Computed values

hybrid DFT (HSE06) gives gallium(III) selenide (#12) an average volume per atom of 22.9 Å3/atom. Experimentally, Ga2Se3 (Cc) has a volume of 24.56 Å³/atom (diffraction).
HSE06@PBE gives 3R-silver indium oxide (+3% biaxial strain in the (0001) plane) a calculated energy band gap of 1.50 eV. Measurements on unstrained AgInO2 (α, delafossite, R-3m) find a band gap of 1.92 eV.
DFT (r2SCAN) gives BaHgPb (#164) a D_calc of 8.62 g/cm3, a formation energy ΔEcp relative to the most competing phases of 33 meV per atom, a cohesive energy Ec of 2.39 eV per atom and a D(EF) of 0.35 per eV per atom.
DFT (PBEsol) gives CaIrSb (#216) (wavelength: 633, thickness: 10) a CIELAB b* of 21, a C*ab of 22, a solar absorptivity of a planar surface of 47 %, a luminous transmittance in daylight (10 nm film) of 44 %, a hyperbolic bandwidth of 0.00 eV and a reflectance difference between polarizations at 633 nm of 0 points.
DFT (r2SCAN) gives SnTaS2 (P63/mmc) a hyperbolic bandwidth of 0.69 eV, a C*ab of 12, a CIELAB L* of 71, an a* of 7, a CIELAB b* of 10 and a minimum plasma frequency over polarization directions of 2.27 eV.
VASP (PBEsol with hybrid band edges) predicts that InSe-based alloy (GaSe fraction: 20%, dopant: Cd, doping level: 10^15/cm³, growth temp.: 650 °C, anion share: 0.78) (remark: an upper limit) has a log10 of the hole concentration in cm⁻³ of 0.0000.
hybrid DFT (HSE06) gives Cs2CaMgCl6 (#225) a calculated minimum direct band gap of 6.84 eV.
PET-OMat-S (machine-learned potential) gives fluorite calcium fluoride (+4.5% biaxial strain in the (001) plane, other dimensions held) a strain energy Es of 31.13 meV per atom and a mean biaxial stress (tension positive) of 7.144 GPa.
DFT (PBEsol) gives TaNbC2 (P-6m2) a Debye temperature from elastic wave velocities of 502.7 K.
r2SCAN linear response gives La2GaMoO6 (#14) (transition: Néel) a Weiss constant θ from linear-response Jij of -653 K, a width of the magnon spectrum calculated by linear response of 139 meV and a magnon velocity from linear response of 59.4 km/s.
DFT (PBEsol) gives rhombohedral potassium niobate a K0 of 135 GPa. As measured, KNbO3 (perovskite, Amm2) has a bulk modulus of 138 GPa.
DFT (r2SCAN) gives ZnSi2P2 (I41/amd) an average volume per atom of 19.2 Å3/atom.